{"formula": "Na2LiBe2F7", "sg": "P-421m", "xc": "HSE06", "theoretical smallest direct band-gap energy E_g,dir [eV]": 9.56, "calculated density [g/cm^3]": 2.42, "energy relative to competing phases [meV per atom]": -1}
{"formula": "B2SeS", "sg": "P2/m", "xc": "HSE06", "theoretical smallest direct band-gap energy E_g,dir [eV]": 2.98}
{"formula": "NbMg2N3", "sg": "C2/m", "xc": "HSE06", "theoretical smallest direct band-gap energy E_g,dir [eV]": 2.17}
{"formula": "beta-ZrNCl", "xc": "HSE06+D3", "theoretical smallest direct band-gap energy E_g,dir [eV]": 3.19, "calculated density [g/cm^3]": 4.68, "energy relative to competing phases [meV per atom]": -171, "experiment": "smallest direct gap 3.4 eV (at an unstated temperature, by optical absorption)"}
{"formula": "LuNpO4", "sg": "P4/mmm", "xc": "r2SCAN", "theoretical smallest direct band-gap energy E_g,dir [eV]": 0.40}
{"formula": "TlRb2SbI6", "sg": "R3", "xc": "r2SCAN", "theoretical smallest direct band-gap energy E_g,dir [eV]": 1.63}
{"formula": "AgInSe2", "sg": "R-3m", "xc": "HSE06", "theoretical smallest direct band-gap energy E_g,dir [eV]": 0.27, "experiment": "AgInSe2 (chalcopyrite, I-42d): band gap 1.24 eV (300 K)"}
{"formula": "TlTe", "sg": "I4/mcm", "xc": "HSE06", "theoretical smallest direct band-gap energy E_g,dir [eV]": 0.87, "calculated density [g/cm^3]": 8.02, "experiment": "TlTe (tetragonal, I4/mcm): density 8.42 g/cm³"}
{"formula": "beta-tridymite-type BeF2", "sg": "P63/mmc", "xc": "HSE06", "theoretical smallest direct band-gap energy E_g,dir [eV]": 9.92}
{"formula": "GaTlF4", "sg": "P4/mbm", "xc": "HSE06", "theoretical smallest direct band-gap energy E_g,dir [eV]": 5.52}
{"formula": "PdKRbO2", "sg": "Imm2", "xc": "HSE06", "theoretical smallest direct band-gap energy E_g,dir [eV]": 3.42}
{"formula": "TaScO4", "sg": "I-4m2", "xc": "HSE06", "theoretical smallest direct band-gap energy E_g,dir [eV]": 4.56}
{"formula": "cubic perovskite MgRbH3", "xc": "HSE06", "theoretical smallest direct band-gap energy E_g,dir [eV]": 5.46}
{"formula": "CsBr2Cl", "sg": "Pmc21", "xc": "HSE06", "theoretical smallest direct band-gap energy E_g,dir [eV]": 3.39}
{"formula": "BiNa2Cs", "sg": "Fm-3m", "xc": "HSE06", "theoretical smallest direct band-gap energy E_g,dir [eV]": 0.64}
{"formula": "Bi3Ba4LiO12", "sg": "Im-3m", "xc": "HSE06", "theoretical smallest direct band-gap energy E_g,dir [eV]": 2.09, "calculated density [g/cm^3]": 7.49, "energy relative to competing phases [meV per atom]": -19}
{"formula": "Nowotny–Juza ZnLiAs", "xc": "r2SCAN", "theoretical smallest direct band-gap energy E_g,dir [eV]": 1.22, "experiment": "band gap 1.51 eV"}
{"formula": "CdBeGeSe4", "sg": "I-4", "xc": "HSE06", "theoretical smallest direct band-gap energy E_g,dir [eV]": 2.85}
{"formula": "Sr3CoC3N3", "sg": "P63/m", "xc": "HSE06", "theoretical smallest direct band-gap energy E_g,dir [eV]": 2.02}
{"formula": "GaRaGeH", "sg": "P3m1", "xc": "HSE06", "theoretical smallest direct band-gap energy E_g,dir [eV]": 0.62}
{"formula": "Na3BO3", "sg": "P63/m", "xc": "HSE06", "theoretical smallest direct band-gap energy E_g,dir [eV]": 4.48}
{"formula": "CuLuBaSe3", "sg": "Cmcm", "xc": "HSE06", "theoretical smallest direct band-gap energy E_g,dir [eV]": 2.08}
{"formula": "Zn4RbAs3", "sg": "P4/mmm", "xc": "HSE06", "theoretical smallest direct band-gap energy E_g,dir [eV]": 0.72, "experiment": "band gap 0.58 eV (polycrystal, Arrhenius fit of intrinsic resistivity above 595 K)"}
{"formula": "ZnSO4", "sg": "I-4", "xc": "r2SCAN", "theoretical smallest direct band-gap energy E_g,dir [eV]": 5.91}
{"formula": "HfTiCl4", "sg": "P1", "xc": "HSE06", "theoretical smallest direct band-gap energy E_g,dir [eV]": 1.21}
{"formula": "Li3SbS4", "sg": "Pmn21", "xc": "PBEsol", "theoretical smallest direct band-gap energy E_g,dir [eV]": 2.19}
{"formula": "Au2BaSiS4", "sg": "I222", "xc": "HSE06", "theoretical smallest direct band-gap energy E_g,dir [eV]": 2.11}
{"formula": "VSnRbO4", "sg": "P3", "xc": "HSE06", "theoretical smallest direct band-gap energy E_g,dir [eV]": 4.14}
{"formula": "AsSCl", "sg": "Pnma", "xc": "HSE06", "theoretical smallest direct band-gap energy E_g,dir [eV]": 2.54}
{"formula": "TeBr2Cl2", "sg": "I-42m", "xc": "HSE06", "theoretical smallest direct band-gap energy E_g,dir [eV]": 3.62}
{"formula": "PdTeSe4", "sg": "P-1", "xc": "HSE06", "theoretical smallest direct band-gap energy E_g,dir [eV]": 0.32}
{"formula": "Mg2P2Se6", "sg": "R-3", "xc": "HSE06+D3", "theoretical smallest direct band-gap energy E_g,dir [eV]": 3.00, "calculated density [g/cm^3]": 4.33, "energy relative to competing phases [meV per atom]": -91}